First-principles data

AgPdGaF6 (space group P42nm) was studied in DFT-r2SCAN, where its volume equals 13.8 Å³/atom.
CeYBr6 (space group C2/m) was studied in r2SCAN+rVV10, where its volume equals 34.9 Å³/atom.
MgV4S8 (space group R-3m) was studied in DFT-r2SCAN, where its volume equals 18.5 Å³/atom.
NaZnCoH6 (space group P312) was studied in DFT-PBEsol, where its volume equals 9.0 Å³/atom.
CrFeSi (space group Cmmm) was studied in DFT-r2SCAN, where its volume equals 11.0 Å³/atom.
Within PBE0-1/3, RaPdBr6 (space group R-3m) is found to have a volume of 32.6 Å³/atom.
W5P4 (space group I4/m) was studied in DFT-r2SCAN, where its volume equals 15.7 Å³/atom.
A statistically disordered mixed crystal of ScS0.233P0.767 (space group Fm-3m) was studied in DFT-r2SCAN, where its volume equals 18.5 Å³/atom.
Within r2SCAN+rVV10, Ba6AsSe2I3 (space group C2/m) is found to have a volume of 39.3 Å³/atom.
Within optB88-vdW, Hf2TaC2 (space group R-3m) is found to have a volume of 14.1 Å³/atom.
Within DFT-r2SCAN, SrPt4Ag (space group F-43m) is found to have a volume of 18.5 Å³/atom.
Within DFT-r2SCAN, UTaB4 (space group P6/mmm) is found to have a volume of 10.1 Å³/atom.
Within MS-B86bl, Tl4Bi3Sb (space group I4/mmm) is found to have a volume of 30.5 Å³/atom.
Within DFT-PBEsol, In3Ga2Sb3Te3 (space group Pmm2) is found to have a volume of 33.3 Å³/atom.
Within r2SCAN+rVV10, RbTl3Np2Se6 (space group C2/m) is found to have a volume of 31.1 Å³/atom.
Within r2SCAN+rVV10, CoC34O4 (space group R-3m) is found to have a volume of 11.5 Å³/atom. When CoC34O4 (R-3m) is measured, the volume is 11.81 Å³/atom (90 K, diffraction).